{"compound": "barium cobalt vanadium oxide (BaCoV2O8)", "space_group": "#147", "system": "at 600 K", "method": "r2SCAN+U", "Λ_median of heat-carrying phonons [nm]": 3.2, "median v_g (heat carriers) [km s⁻¹]": 2.4, "median τ of heat-carrying phonons [ps]": 1.8}
{"compound": "TlPuO(AsO4)", "space_group": "C2/c", "method": "r2SCAN+U", "number of 2p electrons per oxygen atom in filled states": 4.8, "occupied O 2p band centre relative to the VBM [eV]": -3.10}
{"compound": "zirconium silicate", "space_group": "#47", "experiment": "ZrSiO4 (I41/amd): volume 10.90 Å³/atom (diffraction)", "method": "PBEsol", "volume [Å³ per atom]": 10.5}
{"compound": "β-barium pentafluoroaluminate", "system": "Y incorporated on the Ba sublattice (Y(Ba)), site 4e at 0.28 0.23 0.02, in the growth that favours it most", "method": "r2SCAN with HSE06 band edges", "defect formation enthalpy with the Fermi energy at midgap [eV]": -1.10}
{"compound": "H-phase Ti2AlN", "system": "interstitial S (S(i))", "method": "r²SCAN", "E_bind (single S interstitial) [eV]": -1.26, "lattice volume expansion due to a single sulfur interstitial [Å3]": 15.0, "S-induced change in net cell magnetic moment (one atom added) [μ_B]": 0.00}
{"compound": "rock-salt zirconium carbide", "space_group": "#225", "system": "F incorporated on the C sublattice (F(C)), 1 in 16", "method": "r²SCAN", "ΔE_sub [eV]": -3.72}
{"compound": "Na5HF4", "space_group": "#12", "system": "+0.5% biaxial strain in the (010) plane", "method": "HSE06", "theoretical band-gap energy [eV]": 5.57}
{"compound": "GaB4P4Sb", "space_group": "Imm2", "method": "optB88-vdW", "near-Fermi-level density of states (DOS, window half-width ≈ 0.2 eV) [states/eV per atom]": 0.025}
{"compound": "AgNpCl6", "space_group": "R-3", "method": "r2SCAN+rVV10", "m_e* [m₀]": 5.80}
{"compound": "Im-3m Ta(110) on Fm-3m Li2O(111)", "method": "r2SCAN+rVV10", "shortest interatomic distance across the interface [Å]": 1.99, "interface dipole [eV]": 4.00}
{"compound": "C24H26Cl14N4Si", "space_group": "#12", "method": "r2SCAN+rVV10", "volume [Å³ per atom]": 13.3}
{"compound": "indium antimonide", "system": "interstitial In (In(i)), in the growth that favours it most", "method": "r2SCAN+rVV10 with HSE06 band edges", "defect formation enthalpy with the Fermi energy at midgap [eV]": 1.25}
{"compound": "Fd-3m ZnGa2O4(110) on Fd-3m CoCr2O4(110), fit 2", "method": "r2SCAN+rVV10", "ideal work of separation (W_sep) [J/m²]": 4.38, "shortest interatomic distance across the interface [Å]": 1.96, "interface dipole [eV]": 0.410}
{"compound": "Hf2Rh2Cu2InAl", "space_group": "#115", "method": "r²SCAN", "G [GPa]": 49.3, "Young's modulus (Y) [GPa]": 135, "Poisson ratio (ν)": 0.36, "crystallographic density D_x [g/cm3]": 10.9, "bulk modulus [GPa]": 166, "A_U": 1.0}
{"compound": "Sr4Zr3TiO12", "space_group": "P-1", "system": "Zr on Sr's site, site 2i at 0.5 0.98 0.74, in the growth that favours it most", "method": "r2SCAN with HSE06 band edges", "remark": "further charges may be stable", "defect formation enthalpy with the Fermi energy at midgap [eV]": -2.39}
{"compound": "Sr2Cu2TeSeF2", "space_group": "#99", "method": "r²SCAN", "mean Bader atomic volume of strontium [Å3]": 17.3, "mean Bader atomic volume of copper [Å3]": 14.4, "mean Bader atomic volume of tellurium [Å3]": 35.1, "mean Bader atomic volume of selenium [Å3]": 28.3, "mean Bader atomic volume of fluorine [Å3]": 14.2}